Simulation summary

According to r²SCAN+rVV10, Tl3Pb2PaS6 (space group No. 12) has a hole mass (along [101]) of 0.84 m_e, a hole mass (along b) of 1.1 m_e and a hole mass (at 3° from [10−1]) of 1.6 m_e.
At the DFT (r2SCAN) level, Co0.62P0.25B0.13 amorphous alloy (remark: a learned potential made the glass) shows a density of 7.32 g/cm³.
According to DFT (r2SCAN), Y4NS3 (space group No. 139) has a resistivity times mean free path along worst axis of 23.6 ×10⁻¹⁶ Ω m².
At the DFT (r2SCAN) level, Ca2N2Se (space group No. 2) shows a nearest neighbours (N–N) of 1.25 Å, a nearest neighbours (Ca–N) of 2.33 Å and a nearest neighbours (Ca–Se) of 2.89 Å.
According to DFT (r2SCAN), AuCm3O6 (space group No. 2) has an electron mass (at 5° from b) of 0.83 m_e, an electron mass (at 6° from a) of 2.5 m_e and an electron mass (at 2° from the normal to the ab plane) of 40 m_e.
According to DFT (PBEsol), Sr4ZnAl (space group No. 123) has an energy of formation of -0.1 eV/atom.
According to DFT (r2SCAN), TiPd5Sb (space group No. 123) has an electrons per atom (filled shells, Sb 5p) of 3.4 and a band centre from the Fermi level (filled shells, Sb 5p) of -4.23 eV.
At the DFT (r2SCAN) level, YCd4O(BO3)3 (space group No. 8) shows a mean Bader basin volume (Y) of 12.7 Å³, a mean Bader basin volume (Cd) of 14.3 Å³, a mean Bader basin volume (B) of 1.6 Å³ and a mean Bader basin volume (O) of 14.0 Å³.
According to r²SCAN with HSE06 band edges, Mg on Sc's site in YSc3O6 (space group P21/m) (site 2e at 0.45 0.25 0.33, in the growth that favours it most) has a formation energy with Fermi level at valence band top (charge +1) of 1.09 eV, a formation energy with Fermi level at valence band top (charge 0) of 1.40 eV and a formation energy with Fermi level at valence band top (charge -1) of 2.04 eV.
According to B3LYP, LuNiC2 (space group No. 38) has a Debye temperature of 480 K. In the lab, LuNiC2 (monoclinic CDW superstructure, Cm) shows a Debye temperature of 500 K (single crystal, calorimetric, low temperature specific heat).
At the DFT (r2SCAN) level, NaLiIrCl6 (space group No. 163) shows a volume of 23 Å³/atom.
At the HSE06 with spin–orbit coupling level, In0.1875Al0.5625Ga0.25As/InxAl1−xAs (x = 0.625) grown on In0.8125Al0.1875P(001) shows an electron barrier from the first layer into the second of -0.349 eV, a hole barrier from the first layer into the second of -0.157 eV, a calculated first layer's gap of 1.68 eV and a calculated second layer's gap of 1.17 eV.